PET-OMat-S (machine-learned potential) predicts that Mn2V6Zr [C2/m, #12] has an atomic volume of 13.7 A^3/atom.

r2SCAN meta-GGA gives Na2IO4H [Pmn21, #31] a shortest H–O bond length of 0.97 Å, a shortest I–O bond length of 1.82 Å and a shortest Na–O bond length of 2.34 Å.

GGA-PBEsol predicts that Hf on the Ta site (Hf_Ta) in Co2Ta [Fd-3m, #227] (1 of 8 replaced) has a density of states within about 0.4 eV of the Fermi energy of 1.365 states/eV per atom, an electron spin polarization in an energy window around EF of -12.87 % and a maximum local spin moment of 0.369 Bohr magnetons.

DFT-LDA predicts that AgZnPd4Pt4 [C2/m, #12] has a density of states within about 0.4 eV of the Fermi energy of 1.225 states/eV per atom.

r²SCAN+rVV10 predicts that GaAgSr3 [Cmcm, #63] has an enthalpy of formation of -0.26 eV atom⁻¹.

r2SCAN meta-GGA predicts that Cu2V2La [Pmmm, #47] has a theoretical density of 6.63 g cm⁻³, a formation energy ΔEcp relative to the most competing phases of 108 meV atom⁻¹, a cohesive energy (E_coh) of 4.22 eV atom⁻¹ and an electronic DOS g(EF) of 0.76 per eV per atom.

r2SCAN meta-GGA predicts that γ-Nb4N3 [I4/mmm, #139] has a room-temperature resistivity of 36.0 μΩ cm. In the lab, NbN0.75 (alloy) shows a resistivity of 109 μΩ cm (300 K).

DFT-LDA gives modified-fluorite ruthenium(IV) oxide an atomic volume of 9.1 A^3/atom. Experiment gives RuO2 (P42/mnm) a volume of 10.46 Å³/atom (diffraction).

r2SCAN meta-GGA predicts that GaCuRbF6 [C2, #5] has a Cu magnetic moment of 0.78 Bohr magnetons.

HSE06 hybrid DFT predicts that n-type carriers in PdNdKO3 [C2/m, #12] has a thermopower at 600 K for a doping level of 1e+18 cm⁻³ of -678 μV/K, a thermopower at 600 K for a doping level of 1e+19 cm⁻³ of -479 μV/K, a thermopower at 600 K for a doping level of 1e+20 cm⁻³ of -280 μV/K and a thermopower at 600 K for a doping level of 1e+21 cm⁻³ of -88 μV/K.

r2SCAN meta-GGA gives AgPdTi4 [Cmmm, #65] an enthalpy of formation of -0.24 eV atom⁻¹.

r²SCAN+rVV10 shifted to the HSE06 gap predicts that AuCuK2Br6 [I4/mmm, #139] has a long-wavelength refractive index of 3.67, an electronic dielectric constant of 13.4, a birefringence Δn at long wavelengths of 2.058, a Δn at 589 nm of 1.845 and a direct absorption onset at α = 1 μm⁻¹ of 0.69 eV.

DFT-LDA predicts that NpAlGa [P6/mmm] (2 + 2 superlattice) has a density of states within about 0.4 eV of the Fermi energy of 1.776 states/eV per atom, an electron spin polarization in an energy window around EF of 28.37 % and a maximum local spin moment of 3.446 Bohr magnetons.

r²SCAN+U gives FeMg14CuO16 [Pmmm, #47] a 3d-projected electron count per Cu site in the occupied bands of 9.5, a mean energy of the filled copper 3d states measured from the Fermi level of -2.13 eV, a 3d-projected electron count per Fe site in the occupied bands of 6.0, a mean energy of the filled iron 3d states measured from the Fermi level of -4.99 eV, a 2p-projected electron count per O site in the occupied bands of 5.5 and a mean energy of the filled oxygen 2p states measured from the Fermi level of -4.30 eV.

r2SCAN meta-GGA gives CoMoTi2 [P4/mmm, #123] a magnetic moment of 0.00 μ_B/atom.

r²SCAN+U gives RuCoNaCl6 [C2, #5] a root-mean-square displacement of Na along one axis at 298 K of 0.158 Å, a root-mean-square displacement of Co along one axis at 298 K of 0.124 Å, a root-mean-square displacement of Ru along one axis at 298 K of 0.108 Å and a root-mean-square displacement of Cl along one axis at 298 K of 0.138 Å.

r²SCAN+rVV10 predicts that OsF5 [P21/c] has an enthalpy of formation of -1.95 eV atom⁻¹.

r2SCAN meta-GGA gives Hf3PbN [Cmcm] a magnetic moment of 0.00 μ_B/atom.

r²SCAN+rVV10 predicts that Ir(111) with a Nb(111) overlayer has an ideal work of separation (W_sep) of 5.06 J m-2, a shortest distance across the interface of 2.56 Å and a contact potential difference Φ(Nb) − Φ(Ir) of -1.73 eV.

r2SCAN meta-GGA gives As and Ga on each other's sites in Ga8As7N [F-43m] (charge: 0) an antisite pair formation energy (nearby sites) of 2.10 eV.

r2SCAN meta-GGA gives PdY3Si3(20-1) [C2/m, #12] (remark: on (20−1), next to Si and Y) a r2SCAN E_act for H2_ads dissociation of 0.35 eV, a r²SCAN barrier height Eb for dissociative chemisorption of gaseous H2 of 0.135 eV and a transition-state (TS) energy for H2 splitting at the r2SCAN level of 0.13 eV.

r2SCAN meta-GGA predicts that CuNdSb2 [P4/nmm, #129] has an electron–phonon coupling constant λ of 0.43, a relative contribution of the three lowest phonon branches to λ of 32 %, a superconducting critical temperature Tc in the absence of 4f moments of 0.28 K, a Tc (anisotropic gap, no 4f moments) of 0.41 K, a McMillan superconducting critical temperature in the absence of 4f moments of 0.34 K and a superconducting transition temperature from the Allen–Dynes equation without 4f moments of 0.35 K.

r2SCAN meta-GGA predicts that AlAgPtPd [P4mm, #99] has an aluminum electric field gradient (Vzz) of -0.94 ×10²¹ V/m², an Al-site field-gradient asymmetry parameter of 0.00, an absolute value of eQV_zz/h at the aluminum nucleus of 3.34 MHz and a frequency of the uppermost Al NQR line of 1.00 MHz.

r2SCAN meta-GGA predicts that Ba2Ni5Ge3 [Ibam] has an atomic volume of 21.7 A^3/atom.

r2SCAN meta-GGA predicts that Y6TeO12 [R-3, #148] (calculated at 300 K) has a frequency ω at which the normalized cumulative κL of 100 nm grains reaches 50% of 84 cm⁻¹ and a frequency ω at which the normalized cumulative κL of 100 nm grains reaches 90% of 205 cm⁻¹.

r2SCAN meta-GGA predicts that the neutral Be vacancy (V_Be) in beryllium telluride (BeTe) [F-43m, #216] (Be-rich limit) has an E_f (unrelaxed) of 2.59 eV and a change in total magnetic moment of 0.0 Bohr magnetons.

HSE06 hybrid DFT predicts that LiTiTe2 [P-3m1] has a theoretical bandgap energy of 0.90 eV.

r2SCAN meta-GGA gives ZrTa3Co2 [Fmm2] an absolute value of eQV_zz/h at the cobalt nucleus of 16.0 MHz and a frequency of the uppermost Co NQR line of 3.38 MHz.

r²SCAN+rVV10 predicts that PaLaK2S4 [P2/m, #10] has a size of the spin moment per protactinium atom with spin-orbit interaction included of 1.14 Bohr magnetons.

r2SCAN meta-GGA predicts that MoMg2CaN4 [Pmn21, #31] (remark: signs depend on the cell's orientation) has an electro-optical coefficient r13 of -1.28 pm/V, an electro-optical coefficient r51 of -1.02 pm/V, an electro-optical coefficient r33 of 0.69 pm/V, an electro-optical coefficient r23 of -0.63 pm/V and an electro-optical coefficient r42 of -0.54 pm/V.

r²SCAN+U predicts that Cs4LiPu3O12 [I4/m] has an atomic volume of 17.1 A^3/atom.

r2SCAN meta-GGA gives Rh4Y2Ge3Sb [P-4m2, #115] a shortest Rh–Ge bond length of 2.41 Å, a shortest Rh–Sb bond length of 2.55 Å and a shortest Y–Ge bond length of 3.21 Å.